DFT results

Ru3Co [P-6m2, no. 187]
functional: DFT-PBEsol
minority-spin electron-phonon coupling constant λ: 0.48
λtr (minority spin): 0.50

HoB2 [P6/mmm, no. 191]
functional: DFT (r2SCAN)
electron-phonon coupling strength: 0.43
partial λ of the lowest three phonon branches relative to λ_tot: 46 %
superconducting transition temperature neglecting 4f magnetic moments: 0.92 K
superconducting critical temperature Tc in anisotropic theory with 4f magnetism ignored: 1.1 K
critical temperature Tc from McMillan's formula with 4f magnetism ignored: 1.2 K
Allen-Dynes superconducting critical temperature in the absence of 4f moments: 1.2 K

ScRh3B [Pm-3m]
functional: DFT (r2SCAN)
electron-phonon coupling strength: 0.32
partial λ of the lowest three phonon branches relative to λ_tot: 40 %
superconducting transition temperature: 0.00 K
superconducting Tc from anisotropic theory: 0.00 K
electronic heat capacity coefficient renormalised by electron-phonon coupling: 11 mJ/(K² mol of formula units)
N(EF) for both spins: 0.68 per eV per atom

Pt2Pd3Fe [Cmmm, no. 65]
functional: DFT-PBEsol
minority-spin electron-phonon coupling constant λ: 0.33
λtr (minority spin): 0.36

FeSi-type GaPt
functional: DFT (r2SCAN)
electron-phonon coupling strength: 0.25
partial λ of the lowest three phonon branches relative to λ_tot: 23 %
superconducting transition temperature: 0.00 K
superconducting Tc from anisotropic theory: 0.00 K
electronic heat capacity coefficient renormalised by electron-phonon coupling: 1.2 mJ/(K² mol of formula units)
N(EF) for both spins: 0.20 per eV per atom
measured: superconducting temperature 1.74 K (B20)

rock-salt LaSe
functional: DFT (r2SCAN)
electron-phonon coupling strength: 0.46
partial λ of the lowest three phonon branches relative to λ_tot: 81 %
superconducting transition temperature: 0.52 K
superconducting Tc from anisotropic theory: 0.60 K
McMillan Tc: 0.59 K
Tc (Allen-Dynes): 0.60 K
measured: electron–phonon coupling constant 0.42 (by McMillan's formula, quoted in Table S2 with specific-heat data), superconducting temperature 1.02 K (NaCl type)